scheelite-type NaO4I (I41/a): calculated and measured properties

Entropy at 300 K: calculated: DFT (PBEsol) 149.2 J/(K mol NaO4I) | expt.: 163 J/(mol K) (standard entropy, 298 K); 163 J/(mol K) (standard entropy, 298.15 K)
Density: calculated: DFT (PBEsol) 4.249 g/cm³; rev-vdW-DF2 4.2 g/cm³; DFT (PBE) 3.943 g/cm³; r2SCAN meta-GGA 4.25 g/cm³; HSE06 hybrid DFT 4.1 g/cm³; r2SCAN+rVV10 4.38 g/cm³ | expt.: 4174 kg/m³, or 4.174 g/cm³ (tetragonal, 298 K); 4.17 g/cm³
Lattice constant a: calculated: r2SCAN meta-GGA 5.316 Å; DFT-LDA 5.204 Å; DFT (PBEsol) 5.34 Å; PBE0 5.374 Å; r2SCAN0 5.29 Å; HSEsol 5.301 Å; B3LYP 5.416 Å; DFT (PBE) 5.433 Å; r2SCAN+rVV10 5.265 Å; RPBE 5.56 Å; revPBE+D3 5.367 Å; r2SCAN+D3 5.275 Å; HSE06 hybrid DFT 5.378 Å; revPBE 5.561 Å | expt.: 5.331 Å (tetragonal); 5.337 Å (scheelite type, single crystal, X-ray diffraction)
Lattice constant c: calculated: BLYP 12.64 Å; DFT (PBE) 12.21 Å; r2SCAN+D4 11.74 Å; r2SCAN meta-GGA 11.83 Å; DFT-LDA 11.36 Å; HSE06+D3 11.67 Å; r2SCAN+D3 11.72 Å; HSE06 hybrid DFT 11.98 Å; DFT (PBEsol) 11.72 Å; revPBE 12.91 Å; PBE0 11.96 Å; revPBE+D3 12.05 Å; r2SCAN0 11.71 Å; PBE+D3 11.95 Å | expt.: 11.947 Å (diffraction); 11.93 Å (scheelite type)
Highest zone-center phonon (calculated without LO-TO splitting): calculated: PBEsol+D3 745.9 cm⁻¹; MACE-MPA-0 (machine-learned potential) 791.8 cm⁻¹; DFT (PBE) 797.7 cm⁻¹; PET-OMAD-S (machine-learned potential) 790.5 cm⁻¹; r2SCAN meta-GGA 848 cm⁻¹; DFT (PBEsol) 811.7 cm⁻¹ | expt.: 847.3 cm⁻¹ (powder, 293 K, Raman)
Thermal expansion at 300 K: calculated: DFT (PBEsol) 36.13 10⁻⁶/K | expt.: 36.57 10⁻⁶/K (powder, along a, 273 K, lattice parameters against temperature); 49.43 10⁻⁶/K (powder, along c, 273 K, lattice parameters against temperature); 54.87 10⁻⁶/K (scheelite, along c, 303 K, X-ray powder diffraction)